Calculated properties

In4GaPSb4 (R3m) by DFT-PBEsol => Θ_D (elastic) 203.7 K
TiGaAl2 (I4/mmm) by DFT-HSE06 => Θ_D (elastic) 589.3 K
TaAg2 (Immm) by DFT-PBEsol => Θ_D (elastic) 258.8 K
Sn3Ge2Si (P3m1) by DFT-PBEsol => Θ_D (elastic) 275.1 K
Ta2CoZn (P4/mmm) by DFT-PBEsol => Θ_D (elastic) 328.2 K
AlSc2Hf (P4/mmm) by DFT-PBEsol => Θ_D (elastic) 353.5 K
CuInSe2 (P3m1) by DFT-PBEsol => Θ_D (elastic) 207.7 K; vs experiment: CuInSe2 (chalcopyrite, I-42d): Debye temperature 221.9 K
B2Al3As4Sb (Imm2) by PET-OMat-S (machine-learned potential) => Θ_D (elastic) 396.6 K
GaSi2Ge (R3m) by DFT-PBEsol => Θ_D (elastic) 276.5 K
Hf2Nb2CN2 (Imm2) by DFT-PBEsol => Θ_D (elastic) 515.3 K
TiCuGa2 (Cmcm), fixed ScCuGa2 cell by DFT-r2SCAN => Θ_D (elastic) 326.7 K
SnGe2Si13 (P-42m) by DFT-PBEsol => Θ_D (elastic) 508.5 K
ZrIr2Cu (P4/mmm) by HSE12s => Θ_D (elastic) 360.2 K
BaNiSO (Cmcm) by CHGNet 0.3.0 (machine-learned potential) => Θ_D (elastic) 199.2 K
NbNi2Al (P4/mmm) by DFT-HSE06 => Θ_D (elastic) 477.3 K; vs experiment: NbNi2Al (Fm-3m): Debye temperature 300 K (calorimetric, low-temperature specific heat)
SrBa2YTe4 (P2/m), fixed SrCa2YTe4 cell by DFT-PBEsol => Θ_D (elastic) 225.2 K
KCa2TaO5 (Immm) by DFT-HSE06 => Θ_D (elastic) 486.3 K
Ba4MgTe5 (R-3m) by DFT-HSE06 => Θ_D (elastic) 166.9 K
HfZrO4 (Cmmm) by DFT-r2SCAN => Θ_D (elastic) 541.6 K
Sn3Pb2SeTe4 (C2/m) by DFT-PBEsol => Θ_D (elastic) 208.5 K
Ni2PdO4 (Cmmm) by SevenNet-0 (machine-learned potential) (remark: not the ground state) => Θ_D (elastic) 388.7 K
Cu2AuSbSe4 (I-42m) by DFT-PBEsol => Θ_D (elastic) 186.9 K
ZrTl2Ga (Fmmm) by DFT-r2SCAN => Θ_D (elastic) 233.3 K
MgY6Ru5 (Immm) by DFT-PBEsol => Θ_D (elastic) 299.5 K
LiBa2AgP2 (P-6m2) by SOGGA11 => Θ_D (elastic) 268.9 K
Zr4VWN6 (C2/m) by SevenNet-0 (machine-learned potential) (remark: not the ground state) => Θ_D (elastic) 349.5 K
Li2SrSe2 (P-3m1) by DFT-PBEsol => Θ_D (elastic) 310.4 K
MgZn2S2Se (I-4m2) by DFT-PBEsol => Θ_D (elastic) 310.6 K